DFT results

compound & space group & system & theory & remark & result & experiment \\
\hline
tetragonal La$_{12}$ZrIn$_3$ & No. 123 & - & r²SCAN & - & average volume per atom 33 A^3/atom & - \\
a-Ta$_2$O$_5$ & - & tantalum-site vanadium, site average & HSE06 & this method missed its lab check; a learned potential made the glass & unrelaxed charge transition level from E$_{VBM}$, +1 → 0 in the +1 geometry 2.31 eV; vertical charge transition level below the CBM, charge +1 to 0 2.58 eV; unrelaxed charge transition level from E$_{VBM}$, 0 → -1 in the 0 geometry 3.76 eV; vertical charge transition level below the CBM, charge 0 to -1 1.12 eV; unrelaxed charge transition level from E$_{VBM}$, -1 → 0 in the -1 geometry 1.31 eV; vertical charge transition level below the CBM, charge -1 to 0 3.58 eV & - \\
rhombohedral ordered BiAs$_{0.5}$P$_{0.5}$ & No. 160 & - & HSE06 & - & calculated fundamental gap including spin–orbit effects 0.00 eV & - \\
Mg4ZnS2Se3 & Imm2 & +0.75% biaxial strain in the (001) plane & BLYP & - & calculated energy band gap 2.6 eV & - \\
rhombohedral CsK$_2$Cu$_3$As$_2$ & No. 166 & under 8 GPa & PET-OMat-S (machine-learned potential) & - & average volume per atom 22 A^3/atom & - \\
orthorhombic SrTi$_3$Bi$_4$ & No. 69 & - & r2SCAN+rVV10 & - & real permittivity ε′ at 633 nm -0.08; dielectric loss factor ε″ at 633 nm wavelength 20 & - \\
monoclinic Ca$_2$Pt$_2$InSn$_3$ & No. 8 & - & r²SCAN & - & V$_{zz}$(In) 9.41 ×10²¹ V/m²; asymmetry parameter of the electric field gradient at In 0.12; In quadrupolar coupling magnitude 176 MHz; highest In NQR frequency 29.2 MHz & - \\
trigonal BaCePt$_2$As$_2$ & No. 164 & - & r²SCAN & - & ratio of absorption cross-section to particle volume for a small sphere suspended in water at wavelengths of 400 to 700 nm 17 μm²/μm³; ratio of absorption cross-section to particle volume for a small sphere suspended in water at wavelengths of 700 to 1350 nm 6.2 μm²/μm³ & - \\
Ruddlesden–Popper Sr$_4$Ti$_3$O$_{10}$ & - & XPS Sr 3d signal, reference: strontium, in space group 225 & r²SCAN & - & BE relative to the VBM 131.35 eV; chemical shift of the core level -2.85 eV; core-level shift excluding final-state screening -4.39 eV; core-level shift due to final-state effects 1.54 eV & - \\
wurtz-stannite Li$_2$CdGeS$_4$ & - & - & r²SCAN & - & elastic stiffness constant C$_{44}$ 15.3 GPa; elastic stiffness constant C$_{55}$ 16.4 GPa; elastic stiffness constant C$_{66}$ 15.4 GPa & - \\
triclinic Ag$_{10}$Si$_4$O$_{13}$ & No. 2 & N$_{\mathrm{O}}$ center, Wyckoff position 2i (0.18, 0.12, 0.22), chemical potentials set by the decomposition products & r2SCAN with HSE06 band edges & further charges may be stable & E$_f$(q = -1, E$_F$ = E$_{VBM}$) 5.62 eV & - \\
monoclinic PbC$_2$N$_2$S$_2$ & No. 15 & - & PET-OMAD-S (machine-learned potential) & - & average volume per atom 18 A^3/atom & volume = 18.62 Å³/atom (diffraction) \\
Ca6SnS8 & Fm-3m & - & PBEsol & without LO-TO splitting & ω$_{max}$(Γ) 284 cm^-1 & - \\
cubic Co$_2$AlSi & No. 225 & non-spin-polarized & PBEsol & - & electronic DOS in a window of about ±0.4 eV centered on the Fermi energy 0.765 states/eV per atom; ΔE vs. the FM-initialized calculation 31.16 meV per Co atom & - \\
tetragonal TiTa$_3$Mn$_4$ & No. 123 & - & r²SCAN & - & R at λ = 450 nm 60 %; R at λ = 550 nm 58 %; R at λ = 633 nm 57 %; R at λ = 650 nm 56 % & - \\
rhombohedral BiIrS$_2$ & No. 166 & - & r²SCAN & - & ΔE$_f$ -0.4 eV per atom & - \\